First-principles data

| formula | space group | system | method | remark | top zone-centre optical mode [cm⁻¹] | observed |
|---|---|---|---|---|---|---|
| Ti2NiCaO6 | C2/c | - | r2SCAN+U | has imaginary modes; without LO-TO splitting | 801 | - |
| RbCaSbI6 | P312 | - | DFT (r2SCAN) | without LO-TO splitting | 185 | - |
| anti-CdI2-type Ti2O | - | uniaxially strained by +1% along [1-100] | GFN1-xTB (tight binding) | without LO-TO splitting | 343 | - |
| HfNiP | P-6m2 | +2.4% biaxial strain in the (0001) plane | PET-OMAD-S (machine-learned potential) | without LO-TO splitting | 397 | - |
| beta-AgI | P6_3mc | - | r2SCAN+rVV10 | without LO-TO splitting | 123 | AgI (P63mc): highest zone-centre phonon = 112 cm⁻¹ (nanostructure, Raman scattering) |
| ZnPd3Sc2Si4 | P-4m2 | - | DFT (PBEsol) | without LO-TO splitting | 405 | - |
| Rh2Mn2YLaP4 | C222 | - | DFT (PBEsol) | without LO-TO splitting | 432 | - |
| BaSrMnCu2As2O2 | I4mm | - | DFT (r2SCAN) | has imaginary modes; without LO-TO splitting | 426 | - |
| HfIr2Cu | P4/mmm | - | rev-vdW-DF2 | without LO-TO splitting | 191 | - |
| IrCoSr2O6 | P-1 | - | r2SCAN+U | without LO-TO splitting | 733 | - |
| PtRhWV | Pmmm | - | hybrid DFT (HSE06) | without LO-TO splitting | 244 | - |
| M'-TaGdO4 | - | - | DFT (r2SCAN) | without LO-TO splitting | 808 | - |
| Li2RbSbBr6 | R-3 | ε_biax = +1.6% in the (0001) plane | DFT (r2SCAN) | without LO-TO splitting | 251 | - |
| MnSn3O | Pm-3m | - | hybrid DFT (HSE06) | without LO-TO splitting | 100 | - |
| Mn3V2Si | R-3m | - | SevenNet-l3i5 (machine-learned potential) | without LO-TO splitting | 538 | - |
| Ca4SeTe3 | Cmmm | - | WC | without LO-TO splitting | 240 | - |